| Formula | Space group | Case | measured | Functional | Remark | Result |
|---|---|---|---|---|---|---|
| low quartz (silica) | - | (v_Si + Liᵢ) complex | - | HSE | the host may rearrange around v_Si–Li_i(0) | binding energy E_b (v_Si¹⁻ + Liᵢ¹⁺ ⇌ (v_Si-Liᵢ)⁰, energy released on pairing) 2.38 eV |
| SrAg₂InGe | #44 | - | - | r²SCAN | - | average DOS within approximately ±0.2 eV of the Fermi level 0.374 states/eV per atom |
| Ba₂NiRh₂ | #71 | - | - | r²SCAN | - | unsigned quadrupole coupling constant (QCC) of Ni 12.4 MHz; highest pure quadrupole resonance frequency of nickel 6.92 MHz; principal EFG component V_zz at the Rh site -0.83 ×10²¹ V/m²; η_Q(Rh) 0.59 |
| C₄H₅O₃F₃ | #2 | - | - | r2SCAN+rVV10 | - | n-type DOS effective mass 13 m0; 300 K effective density of conduction-band states N_C 1.1e+21 cm⁻³; energy offset of the second conduction band from the first 0.15 eV; effective mass of holes 4.8 m0; effective hole mass for density of states calculations 5.3 m0; valence band effective density of states N_v at 300 K 3.1e+20 cm⁻³ |
| Li2O | P42/mnm | -3.6% biaxial strain in the (110) plane | unstrained Li2O (Fm-3m): electronic permittivity = 2.68 (infrared reflectivity), refractive index = 1.64 (at 590 nm) | GGA-PBEsol | - | lowest zone-centre optic mode frequency (negative when imaginary) 119.2 cm-1; average electronic part of the relative permittivity 3.068; mean long-wavelength refractive index 1.752 |
| FeVAsO₆ | #102 | for T = 600 K | - | r2SCAN+U | - | lattice thermal conductivity κ_L in the a direction 6.1 W/(m·K); lattice thermal conductivity along [010] 6.1 W/(m·K); lattice part of the thermal conductivity along c 7.1 W/(m·K) |
| SmAuSn | #186 | - | - | HSE | - | intrinsic Seebeck coefficient at 300 K -16 uV/K; intrinsic Seebeck coefficient at 600 K -18 uV/K; intrinsic Seebeck coefficient at 900 K -15 uV/K |
| Y₈As₄Se₃ | #12 | - | - | r2SCAN+rVV10 | - | ρλ along the worst axis 29.7 ×10⁻¹⁶ Ω m² |
| C₆H₁₀Cl₄CuN₈ | #14 | - | - | r2SCAN+rVV10 shifted to the HSE06 gap | - | threshold energy for direct absorption of 1 per micrometer 3.62 eV; computed optical absorption onset relative to E_g 0.45 eV; threshold energy for direct absorption of 10 per micrometer 3.62 eV; direct contribution to the absorption coefficient at 589 nm 0.00 per μm; photovoltaic efficiency limit of a 0.5 μm film from direct optical transitions 0.7 % |
| MgIrCuIn | F-43m | - | - | r²SCAN | - | 5p-projected electron count per In site in the occupied bands 2.7; barycentre of the filled part of the In 5p band referenced to the Fermi energy -3.84 eV |
| magnesium chromate | #63 | Li_Mg center | - | r2SCAN with HSE06 band edges | further charges may be stable | acceptor level (1−/0) above E_v 0.93 eV; acceptor level (1−/0) below E_c 2.85 eV |
| Ba₂STe | #160 | - | - | r²SCAN | - | lowest zone-centre optic mode frequency (negative when imaginary) 67.26 cm-1; orientation-averaged phonon thermal conductivity at 300 K 2.525 W/(m·K); phonon thermal conductivity perpendicular to the c-axis at 300 K 2.513 W/(m·K); c-axis κ_lat at 300 K 2.550 W/(m·K); directionally averaged lattice thermal conductivity at 300 K without isotope scattering 2.547 W/(m·K) |